First-principles data

ZnBe4S2Se3 in I-4m2; PBEsol; cell volume per atom: 16.8 Å3/atom
ScInAl2N4 in Cmmm, P = 1.5 GPa; PBEsol; cell volume per atom: 10.3 Å3/atom
SrCaPtAu in F-43m; LAK; cell volume per atom: 25.8 Å3/atom
Rb2Hg2PdCl8 in C2/m; r2SCAN+rVV10; cell volume per atom: 26.8 Å3/atom; vs experiment: volume = 27.85 Å³/atom (diffraction)